DFT results

ZnCoZr6 (space group No. 139) by DFT-r2SCAN → first-neighbor distance r(Zr–Co) 2.85 Å, first-neighbor distance r(Zr–Zn) 2.85 Å, minimum Zr–Zr interatomic distance 3.18 Å
(1 1 0)-oriented Pt8V surface (space group No. 139), terminated by 3 Pt, with VPt2 beneath by DFT-r2SCAN → surface energy per unit area 1.9 J/m^2
TaLaO4 (space group No. 36), europium-for-lanthanum substitution by r2SCAN with HSE06 band edges (remark: The perfect crystal gains by a distortion that a defect or a carrier set off in another calculation, so it is probably unstable at 0 K, and these numbers are for the undistorted form) → zero-phonon line (ZPL) for hole capture at q = -1 3.48 eV, relaxation energy E_rel (hole capture, initial charge -1) 0.67 eV, mean phonon energy Eph for capture of a hole by the -1 charge state 54 meV, lower-bound estimate of the Huang–Rhys parameter S for hole trapping in charge state -1 12.4, classical hole capture barrier (q = -1) 2.94 eV, PL peak position for radiative hole capture by the -1 charge state 2.81 eV
PaNiZn2O6 (space group No. 15) by r2SCAN+U → main component Vzz of the EFG tensor at Zn -1.85 ×10²¹ V/m², η of the EFG at Zn 0.76, modulus of the zinc nuclear quadrupole coupling e²Qq/h 5.46 MHz, highest zero-field quadrupole resonance frequency of the Zn nuclei 1.50 MHz, main component Vzz of the EFG tensor at Ni 4.65 ×10²¹ V/m², η of the EFG at Ni 0.09
CdCl2-type NiI2 by optB88-vdW → local spin moment on Ni 1.22 μ_B; vs experiment: ordered moment 1.6 μB (for Ni, at 4.2 K)
FeSi2 (space group No. 123), neutral vacancy on the iron sublattice, Fe-rich by DFT-r2SCAN → formation energy of the unrelaxed defect 1.07 eV
I4/mmm MoSi2(001) on P2/c InTaO4(010) by r2SCAN+rVV10 (remark: this method failed a lab check: work of separation) → work of interfacial separation 1.98 J/m^2
Hf2Ni/GaP (001) interface by DFT-r2SCAN → interfacial energy γ -0.39 J/m^2